compound & space group & system & observed & method & remark & magnetic moment [μB per atom] \\
\hline
NbCoNiAl & F-43m & - & - & optB88-vdW & - & 0.21 \\
CGaMnMo & P6̄m2, No. 187 & - & - & r2SCAN & - & 0.00 \\
LiO₈Ti₄V & C2/m, No. 12 & - & - & r2SCAN+U & the magnetic order is undecided & 0.07 \\
Gd3Cu3Sb4 & I-43d & - & - & r2SCAN & - & 0.70 \\
PbMn2I6 & C2/m & - & - & HSE06 & - & 1.11 \\
Si₁₆YZr₁₅ & Cm, No. 8 & - & - & r2SCAN & - & 0.00 \\
ScCrAs2 & R-3m & - & - & LDA & - & 0.67 \\
Y2V2O7 & C2/m & (110) surface, 16.0 Å film & - & r2SCAN+D3(BJ) & - & 0.18 \\
AgCo₂Sn & P4/mmm, No. 123 & - & - & LDA & - & 0.27 \\
FeN & F4̄3m, No. 216 & - & - & r2SCAN & - & 0.00 \\
BaCu₃O₄ & Cmmm, No. 65 & - & - & r2SCAN+U & - & 0.00 \\
As₂Mg₆Mn & P6̄2m, No. 189 & - & - & LDA & - & 0.38 \\
EuTiO3Cl & C2/m & - & - & r2SCAN & - & 1.00 \\
CoO₄Pt & Fdd2, No. 43 & - & - & r2SCAN+U & - & 0.17 \\
Cs2KPdF6 & I4/mmm & - & - & r2SCAN & - & 0.00 \\
Zr & Cmcm, No. 63 & - & - & r2SCAN & - & 0.00 \\
C₆Hf₄Ta₅ & Cm, No. 8 & - & - & r2SCAN & - & 0.00 \\
Ag₂BeGeSe₄ & I4̄, No. 82 & - & - & r2SCAN+rVV10 & - & 0.00 \\
Nb3CrC4 & Pm-3m & - & - & PBEsol & - & 0.26 \\
B20-type GeMn & - & ε_biax = -2% in the (111) plane & unstrained GeMn (cubic B20 (FeSi type), P213): saturation moment per atom = 1 μB (ceramic, high-field magnetisation) & r2SCAN & - & 1.20 \\
mitscherlichite (K₂CuCl₄·2H₂O) & - & - & - & r2SCAN+rVV10 & - & 0.08 \\
AlBiTa₆ & P4mm, No. 99 & - & - & PBEsol & - & 0.00 \\
L10 MnNi & P4/mmm & - & - & PBEsol & doubtful: it relaxed to a cell whose proportions differ from the given one's by over 8% & 0.00 \\
CaLa₂Ni₃Pt₆ & R3̄m, No. 166 & - & - & r2SCAN & - & 0.13 \\
CuF₁₂Os₂ & P1̄, No. 2 & - & - & r2SCAN+U+rVV10 & - & 0.00 \\
CuF₄Sr & I4/mcm, No. 140 & - & - & r2SCAN & - & 0.00 \\
F₆MoSr & P312, No. 149 & - & - & r2SCAN+U & - & 0.25 \\
BBaOs & P4/nmm, No. 129 & - & - & r2SCAN & - & 0.00 \\
Mo₃Sb & Pm3̄n, No. 223 & - & - & PBEsol & - & 0.00 \\
Cs₂Np₃PbS₈ & R3m, No. 160 & - & - & r2SCAN+rVV10 & - & 0.00 \\
Hf₂NbZn₃ & P4/mmm, No. 123 & - & - & r2SCAN & - & 0.00 \\
Ba₄LaO₁₂Sn₃ & Im3̄m, No. 229 & - & - & r2SCAN & - & 0.05 \\